{"compound": "GeC", "space_group": "R-3m", "system": "+1% uniaxial strain along [1-100]", "method": "HSEsol", "theoretical band gap [eV]": 1.07}
{"compound": "Rb3Bi", "space_group": "P63/mmc", "method": "DFT-HSE06", "theoretical band gap [eV]": 0.24}
{"compound": "BaZn2Bi2", "space_group": "I4/mmm", "method": "DFT-r2SCAN", "theoretical band gap [eV]": 0.00}
{"compound": "InGaPAs", "space_group": "I212121", "system": "-1.5% uniaxial strain along [010]", "method": "DFT-PBEsol", "theoretical band gap [eV]": 0.34}
{"compound": "GdCu2Ge2", "space_group": "I4/mmm", "method": "DFT-r2SCAN", "theoretical band gap [eV]": 0.00}
{"compound": "RbH", "space_group": "P63/mmc", "method": "GW (G0W0 from r2SCAN)", "theoretical band gap [eV]": 5.70, "experimental value": "RbH (Fm-3m): band gap = 4.91 eV (powder, optical transmission)"}
{"compound": "GaBP2", "space_group": "R3m", "method": "HSE06@PBE", "theoretical band gap [eV]": 1.11}
{"compound": "anti-Ruddlesden–Popper Ca4As2O", "space_group": "I4/mmm", "method": "DFT-HSE06", "theoretical band gap [eV]": 1.96}